Simulation summary

When C<sub>2</sub>H<sub>4</sub>N<sub>5</sub>NaO<sub>6</sub> (C2/c, No. 15) is calculated with r²SCAN+rVV10, the distance to the convex hull is 491 meV per atom, the crystal binding energy relative to isolated atoms is 4.24 eV per atom and the mass density is 1.87 g/cm³.
We ran WC on RbVBr3 (P63/mmc) (remark: doubtful: it includes the strain energy of another functional's geometry) and found that its heat of formation is -1.3 eV per atom.
When V3InN (Pm-3m) is calculated with r²SCAN, the reflectance at 589 nm is 58.46 %, the n at 589 nm is 3.585, the optical extinction coefficient at a wavelength of 589 nm is 3.674, the n at 193 nm is 1.599 and the optical extinction coefficient at a wavelength of 193 nm is 2.868.
When the (100) surface of Rb2OsCl4Br2 (I4/mmm) (10.7 Å film) is calculated with r²SCAN, the total magnetic moment per atom is 0.2 μB per atom.
We ran r²SCAN+rVV10 on amorphous Ge39S61 (remark: a learned potential made the glass) and found that its ρ is 3.064 g/cm³, its tensile modulus is 24.303 GPa, its CN_avg is 2.727, its mean bond length ⟨d⟩ is 2.263 Å and its energy of formation is -0.251 eV per atom.
We ran r²SCAN+rVV10 on In<sub>2</sub>Li<sub>2</sub>GeSe<sub>6</sub> (Cc, No. 9) and found that its nearest-neighbour bond length d(Ge–Se) is 2.32 Å, its nearest-neighbour bond length d(In–Se) is 2.60 Å and its nearest-neighbour bond length d(Li–Se) is 2.64 Å.
We ran PET-OMAD-S (machine-learned potential) on monoclinic CuHg2ScSe4 (Cm, No. 8) and found that its compression modulus is 52 GPa.
When ZnCuAgGeTe<sub>4</sub> (I-4, No. 82) is calculated with r²SCAN+rVV10, the shear elastic modulus is 20 GPa and the tensile modulus is 54 GPa.
We ran r²SCAN on InCuSc<sub>2</sub> (P4/mmm, No. 123) and found that its ρλ product along the least favorable axis is 16.5 ×10⁻¹⁶ Ω m².
When BaTiF<sub>6</sub> (barium hexafluorotitanate) (Fm-3m, No. 225) is calculated with revTPSS, the heat of formation is -3.6 eV per atom.
When Ga<sub>2</sub>PtNi<sub>3</sub>Sc<sub>2</sub> (P3m1, No. 156) is calculated with r²SCAN, the nearest-neighbour bond length d(Ni–Ga) is 2.45 Å, the nearest-neighbour bond length d(Pt–Ga) is 2.54 Å and the nearest-neighbour bond length d(Sc–Ni) is 2.60 Å.
When Mn<sub>2</sub>Ge<sub>3</sub>O<sub>8</sub> (C2/m, No. 12) is calculated with r²SCAN+U+rVV10, the heat of formation is -2.0 eV per atom.
We ran HSE06 on the (010) surface of RbHgSbSe3 (P21/c) (ending in half a plane of Sb over 2 Se, from the bulk band edges) and found that its CBM depth below vacuum is 4.1 eV.
When Hg<sub>2</sub>NaI<sub>5</sub> (P1, No. 1) is calculated with r²SCAN+rVV10, the distance to the convex hull is 46 meV per atom, the crystal binding energy relative to isolated atoms is 1.81 eV per atom, the mass density is 5.55 g/cm³ and the formation energy E<sub>f</sub> calculated with spin–orbit coupling (SOC) is -0.568 eV per atom.
When Cu6AuSn (P-6m2) is calculated with GAM, the cell volume per atom is 15 Å3/atom.
When H<sub>i</sub>[0] in Ga<sub>2</sub>Zn<sub>2</sub>Pt<sub>2</sub>Mg (R-3m, No. 166) (28 atoms per supercell) is calculated with r²SCAN-L, the electronic DOS in a window of about ±0.4 eV centered on the Fermi energy is 0.274 states/eV per atom.
We ran r²SCAN on IrFeSc (Imma, No. 74) and found that its ⟨q<sub>Bader</sub>⟩(Sc) is 1.59 e, its ⟨q<sub>Bader</sub>⟩(Fe) is 0.05 e and its ⟨q<sub>Bader</sub>⟩(Ir) is -1.64 e.
We ran r²SCAN on marcasite-type ruthenium diantimonide and found that its heat of formation is -0.3 eV per atom. Measurements on RuSb2 (Pnnm) find a formation enthalpy of -50.4 kJ/mol, or -0.174 eV per atom (by direct synthesis calorimetry).
We ran r²SCAN on ReTb<sub>2</sub>C<sub>2</sub> (Pnma, No. 62) and found that its elastic stiffness C11 is 245 GPa, its elastic stiffness C12 is 59.1 GPa, its elastic stiffness C13 is 82.3 GPa, its elastic stiffness C22 is 292 GPa, its elastic stiffness C23 is 66.5 GPa and its elastic stiffness C33 is 219 GPa.
When Mn<sub>15</sub>Ca<sub>8</sub>KSb<sub>16</sub> (Cm, No. 8) is calculated with r²SCAN+rVV10 (remark: the magnetic order is undecided), the maximum on-site magnetic moment is 4.33 Bohr magnetons, the magnetization is 0.06 T, the magnitude of the spin polarization at the Fermi level is 23 % and the ferromagnetic stabilization energy relative to the lowest competing magnetic order is -198 meV per magnetic atom.
When Ba4As2Se (Fd-3m) (at 300 K) is calculated with r²SCAN+rVV10, the phonon frequency at which cumulative κ<sub>lat</sub> reaches 50% of the total is 31 cm⁻¹ and the phonon frequency at which cumulative κ<sub>lat</sub> reaches 90% of the total is 84 cm⁻¹.
When V<sub>2</sub>S<sub>3</sub>Se (Pm, No. 6) is calculated with r²SCAN+D3(BJ), the average nearest-neighbor distance at the 6-coordinate V site is 2.386 Å.
We ran r²SCAN+rVV10 on IrTl<sub>2</sub>Br<sub>2</sub>Cl<sub>4</sub> (C2/m, No. 12) and found that its magnetization is 0.050 T and its P(E<sub>F</sub>) is -98 %.
When Rh<sub>3</sub>TaTi<sub>2</sub> (110) (P4/mmm, No. 123) (6.2 Å slab) is calculated with r²SCAN, the electronic DOS in a window of about ±0.2 eV centered on the Fermi energy is 0.700 states/eV per atom.
We ran r²SCAN on Sn<sub>4</sub>Co (P4/mmm, No. 123) and found that its cell volume per atom is 23 Å3/atom.
When Fe3(PO4)2·8H2O (C2/m) is calculated with r²SCAN+U+rVV10, the total magnetic moment per atom is 0.1 μB per atom.
We ran r²SCAN+rVV10 on monolayer ZrS<sub>3</sub>/1T-TaS<sub>2</sub> and found that its W<sub>ad</sub> (unrelaxed) is 0.276 J m-2, its vertical separation d<sub>z</sub> at the interface is 3.29 Å and its contact work function is 5.20 eV.
When CaZrSb2 (R3m) is calculated with r²SCAN+rVV10, the ε<sub>1</sub> at 633 nm is 5.5 and the imaginary dielectric function ε<sub>2</sub>(633 nm) is 7.4.
When MnFe2 (Cmcm) (-2.4% biaxial strain in the (100) plane) is calculated with MEAM (force field), the min. optical phonon freq. at Γ (imag. as negative) is 93.96 cm⁻¹.
When Ga<sub>4</sub>Au<sub>2</sub>Sc<sub>3</sub> (C2/m, No. 12) is calculated with r²SCAN, the elastic stiffness C44 is 56.4 GPa, the elastic stiffness C55 is 52.8 GPa, the elastic stiffness C66 is 58.4 GPa, the elastic stiffness C15 is -22.1 GPa, the elastic stiffness C25 is -11.8 GPa and the elastic stiffness C35 is -20.9 GPa.
We ran PET-OMAD-S+D3(BJ) (machine-learned potential) on Na2HgCl4 (Cmmm) and found that its Debye temperature from elastic wave velocities is 189.2 K.
We ran r²SCAN with spin–orbit coupling on VAl<sub>2</sub>La<sub>3</sub>O<sub>9</sub> (C2/m, No. 12) and found that its V orbital magnetic moment (spin quantization axis along b) is -0.036 Bohr magnetons.